Task: estimate the r2SCAN meta-GGA result for the (103) surface of Sr2IrO4 (I4/mmm) (ending in half a plane of O over Sr).
Answer: tensile surface stress τ averaged over in-plane directions 0.1 N/m

Q: What does r2SCAN meta-GGA give for TiRhCu2 (P4/mmm)?
A: The DOS near E_F (about ±0.2 eV) is 0.951 states/eV per atom, the average electron speed at the Fermi level is 2.321 10⁵ m/s, the directionally averaged bare plasma frequency is 3.596 eV, the ab-plane unscreened plasma frequency is 3.881 eV, the intraband plasma frequency ω_p (E ∥ c) is 2.946 eV and the ρ_0λ averaged over transport directions is 10.76 10⁻¹⁶ Ω m².

Task: estimate the r2SCAN meta-GGA result for Ag4Zn3Al2 (P-1).
Answer: calculated E_gap 0.0 eV

Q: What does r2SCAN meta-GGA give for tetragonal ScW2Mo3 (P4/mmm)?
A: The CIE L* is 82, the a* (CIELAB colour) is 0.00, the CIELAB b* (+ yellow, − blue) is 4 and the chroma (C*_ab) is 4.

Q: What does r²SCAN+rVV10 give for a neutral vacancy on the sulfur sublattice (V_S) in monoclinic MnSb2S4 (C2/m) (Wyckoff 4i, x = 0.01, y = 0, z = 0.17, sulfur-rich growth)?
A: The E_f (unrelaxed) is 2.38 eV and the change in total magnetic moment is 0.0 Bohr magnetons.

Task: estimate the r2SCAN meta-GGA result for triclinic NbON (niobium(V) oxynitride) (P1).
Answer: energy separation ΔE to the next valence band 0.09 eV

Task: estimate the PBEsol+DMFT at 600 K with a fixed double counting result for tetragonal Ni6Pd9In (P4/mmm) (double counting: fixed, kelvin: 600).
Answer: magnetic-ion PDOS normalized to the total DOS at the poorer DMFT gap edge (0 when the gap is absent or determined by a wide band) 0.00 %

Task: estimate the vdW-DF3-opt2 result for zinc-blende aluminium phosphide (F-43m).
Answer: orientation-averaged shear modulus G 47.1 GPa, aggregate Young's modulus 119 GPa, isotropic Poisson ratio ν 0.266, stiffness matrix element C11 127 GPa, stiffness matrix element C12 63.8 GPa and stiffness matrix element C13 63.8 GPa

Task: estimate the r2SCAN meta-GGA result for InAl3Sb4 (P-43m).
Answer: Fröhlich polaron binding energy E_p (hole) 5 meV and electron polaron binding energy (Fröhlich model) 4 meV

Q: What does r2SCAN meta-GGA give for triclinic Li2Ba6Pb3(P4O13)2(P2O7)2 (P-1)?
A: The energy separation ΔE to the next valence band is 0.16 eV.

Task: estimate the HSE06+SOC result for electrons in tetragonal ZnBeSi2N4 (I-4).
Answer: Seebeck coefficient α for a doping density of 1e+18/cm³ at 900 K -531 μV/K, Seebeck coefficient α for a doping density of 1e+19/cm³ at 900 K -334 μV/K and Seebeck coefficient α for a doping density of 1e+20/cm³ at 900 K -156 μV/K

Q: What does r2SCAN meta-GGA give for Ag2CuPS4 (I-4)?
A: The bulk elastic modulus is 67 GPa.

Q: What does r²SCAN+rVV10 give for monoclinic Ba2ZnSi2S7 (C2/c)?
A: The barium electric field gradient (V_zz) is 6.73 ×10²¹ V/m², the (V_xx − V_yy)/V_zz at the Ba site is 0.08, the magnitude of e²qQ/h at the Ba site is 38.4 MHz, the max. NQR freq. (Ba) is 19.2 MHz, the zinc electric field gradient (V_zz) is 2.56 ×10²¹ V/m² and the (V_xx − V_yy)/V_zz at the Zn site is 0.50.

Q: What does r2SCAN meta-GGA give for monoclinic SrCa6Ag2 (C2/m)?
A: The bulk elastic modulus is 21 GPa.

Q: What does r2SCAN meta-GGA give for rhombohedral Zr3Mn2Co6GeSb4 (R3m) (remark: the magnetic order is undecided)?
A: The largest local moment is 3.64 Bohr magnetons, the μ_0M_s is 0.37 T, the Fermi-level spin polarization magnitude is 32 % and the min(E_non-FM) − E_FM is 0.0 meV per magnetic atom.

Q: What does r²SCANh give for rutile hafnium dioxide (P42/mnm)?
A: The calculated E_gap is 5.5 eV.
Measurements on HfO2 (phase not stated) find a band gap of 6.0 eV (gate oxide).

Q: What does r2SCAN meta-GGA give for Cu2CoSiS4 (I-42m) (at 600 K)?
A: The median mean free path of heat carriers is 69 nm, the median v_g of heat-carrying phonons is 2.8 km/s and the τ_median of heat-conducting phonons is 20 ps.

Task: estimate the HSE06 hybrid DFT result for rhombohedral ordered Cd0.25Zn0.75S (R3m) (3 GPa).
Answer: calculated E_gap 2.8 eV
When Cd0.25Zn0.75S (alloy, P63mc) is measured, the band gap is 3.2 eV (film, optical absorption).

Q: What does PET-MAD-S 1.6 (machine-learned potential) give for tetragonal YTiRuAg (P4mm)?
A: The volume per atom is 19 Å³/atom.

Task: estimate the HSE06 hybrid DFT result for trigonal Ga2Al2N3Sb (P3m1) (5 GPa).
Answer: lowest Γ-point phonon frequency excluding acoustic modes (imaginary reported as negative) 22.27 1/cm

Task: estimate the r²SCAN+rVV10 result for orthorhombic ordered NiSeBr0.5Cl0.5 (Pmm2).
Answer: center-to-center distance between adjacent layers in the bulk 7.06 Å and nearest atom-pair distance across the interlayer gap 3.64 Å

Q: What does r2SCAN meta-GGA give for the titanium-vacancy pair (Ti_Ga–V_Ga) in monoclinic gallia?
A: The charge-state transition level (+/0) referenced to the VBM is -0.08 eV and the charge-state transition level (0/2-) referenced to the VBM is 0.87 eV.

Q: What does r2SCAN meta-GGA give for monoclinic IrNiCu2 (C2/m) (+2% (100) biaxial strain, out-of-plane dimension fixed)?
A: The DOS near E_F (about ±0.2 eV) is 0.987 states/eV per atom, the average electron speed at the Fermi level is 2.834 10⁵ m/s and the average in-plane stress (tensile positive) is 10.01 GPa.

Q: What does DD-RSH-CAM+SOC give for tetragonal PbHg2MgTe4 (I-4)?
A: The calculated lowest direct bandgap is 1.834 eV.

Task: estimate the r2SCAN meta-GGA result for tetragonal La2MgAl7 (P-4m2).
Answer: lanthanum electric field gradient (V_zz) 5.10 ×10²¹ V/m², (V_xx − V_yy)/V_zz at the La site 0.56, magnitude of e²qQ/h at the La site 25.4 MHz, max. NQR freq. (La) 5.26 MHz, magnesium electric field gradient (V_zz) -1.12 ×10²¹ V/m² and (V_xx − V_yy)/V_zz at the Mg site 0.00

Q: What does r2SCAN meta-GGA give for KCu2NiO6 (Cmcm)?
A: The formation enthalpy is -0.9 eV per atom.

Task: estimate the HSE06 hybrid DFT result for rhombohedral Zn3Ga2O6 (R3m).
Answer: calculated minimum vertical gap between the valence and conduction bands 2.81 eV

Q: What does r2SCAN meta-GGA give for CrFe4Pt (F-43m)?
A: The volume per atom is 13 Å³/atom.

Q: What does HSE06 hybrid DFT give for CsHTe (Amm2)?
A: The calculated E_gap is 1.2 eV.

Task: estimate the r2SCAN meta-GGA result for monoclinic Mg8IrBi2 (C2/m).
Answer: 5d-projected electron count per Ir site in the occupied bands 8.9, DOS-weighted average of E − E_F over occupied Ir 5d states -2.40 eV, 6s-projected electron count per Bi site in the occupied bands 1.9, DOS-weighted average of E − E_F over occupied Bi 6s states -11.56 eV, 6p-projected electron count per Bi site in the occupied bands 4.7 and DOS-weighted average of E − E_F over occupied Bi 6p states -3.26 eV

Task: estimate the r²SCAN with HSE06 band edges result for carbon replacing oxygen (C_O) in 2H-copper indium oxide (P63/mmc) (under the most favorable growth conditions for the defect).
Answer: E_f(q = 0, E_F = E_VBM) 6.53 eV, E_f(q = -1, E_F = E_VBM) 7.81 eV and E_f(q = -2, E_F = E_VBM) 9.83 eV

Q: What does a learned potential give for amorphous silicon strontium oxynitride (Si0.9Sr0.1O1.453N0.298)?
A: The ρ_mass is 2.636 g/cm^3, the total atomic number density is 71.046 atoms/nm³ and the mean cationic coordination number is 4.286.